- Co2PdBi in Pmc21, no. 26: r²SCAN+rVV10 volume 16.1 Å^3/atom
- Cu2Al in Fm-3m, no. 225: GGA-PBEsol volume 14.8 Å^3/atom
- Co16MnGe7O32 in P1, no. 1: HSE06 hybrid DFT volume 10.3 Å^3/atom
- La3Ti2Ge2Si2N11 in Pba2: r2SCAN meta-GGA volume 14.0 Å^3/atom
- Cs2SeI4 in I4/mmm, no. 139, (001) plane strained biaxially by +2.4%: HSE06 hybrid DFT volume 55.7 Å^3/atom
- RbLaCuO3 in C2/m, no. 12: r²SCAN+U volume 16.4 Å^3/atom
- BaCo2O3 in Fdd2, no. 43: r²SCANh volume 14.4 Å^3/atom
- Cd2Mg2STe3 in P3m1, no. 156: HSE06 hybrid DFT volume 31.7 Å^3/atom
- K2Co(OH)6 in R-3, no. 148: r²SCAN+U volume 9.5 Å^3/atom
- CuNbS2 in P63/mmc: r2SCAN meta-GGA volume 18.0 Å^3/atom
- Cd4ZnTe5 in R3m, no. 160: r2SCAN meta-GGA volume 33.8 Å^3/atom
- Ti4RhIn in P4/mmm, no. 123: MACE-MPA-0 (machine-learned potential) volume 17.1 Å^3/atom
- C5H9NS2 in P-1: r²SCAN+rVV10 volume 10.1 Å^3/atom; vs measured: volume = 10.80 Å³/atom (293 K, diffraction)
- Rb2LuGaBrCl5 in P1, no. 1: r2SCAN meta-GGA volume 32.2 Å^3/atom
- B19 VPt in Pmma, no. 51: TM (remark: doubtful: the cell isn't fully relaxed) volume 13.9 Å^3/atom; vs measured: VPt (P4/mmm): volume = 14.08 Å³/atom (diffraction)
- LaPtSbO6 in P312: MACE-MPA-0 (machine-learned potential) volume 14.3 Å^3/atom